Calculated properties

## AlCo₂W (space group P4/mmm)
SOGGA results
remark: doubtful: it includes the strain energy of another functional's geometry
formation energy from the elements: -0.32 eV atom⁻¹

## Mg₂Na₂IO₆ (space group C2/m)
r2SCAN meta-GGA results
formation energy from the elements: -1.71 eV atom⁻¹

## SnIn₈La₂ (space group P4/mmm)
r2SCAN meta-GGA results
formation energy from the elements: -0.36 eV atom⁻¹

## TlNa₅S₄ (space group P2₁/m)
r2SCAN meta-GGA results
formation energy from the elements: -1.08 eV atom⁻¹

## tetragonal YOCl (space group P4/nmm)
r2SCAN meta-GGA results
formation energy from the elements: -3.42 eV atom⁻¹
expt.: formation enthalpy = -1005 kJ/mol, or -3.472 eV/atom (powder, 298 K, solution calorimetry in 4 N HCl)

## Ba2Sr4Au3Bi3 (space group I4/mmm)
r2SCAN+rVV10 results
formation energy from the elements: -0.99 eV atom⁻¹

## Al₂AgFe (space group P4/mmm)
r2SCAN meta-GGA results
formation energy from the elements: -0.15 eV atom⁻¹

## Zn₂AgLa (space group Fm3̄m)
PET-OMat-S (machine-learned potential) results
formation energy from the elements: -0.27 eV atom⁻¹

## lanthanum oxyselenide (La₂O₂Se) (space group P3̄m1)
r2SCAN meta-GGA results
formation energy from the elements: -3.40 eV atom⁻¹

## Cu2ZnGeTe4 (space group I-42m)
r2SCAN meta-GGA results
formation energy from the elements: -0.23 eV atom⁻¹

## Ba2GdUO6 (space group Fm-3m)
r2SCAN+U results
formation energy from the elements: -3.53 eV atom⁻¹

## BiLa₃O₇ (space group Cmcm)
r2SCAN meta-GGA results
formation energy from the elements: -2.92 eV atom⁻¹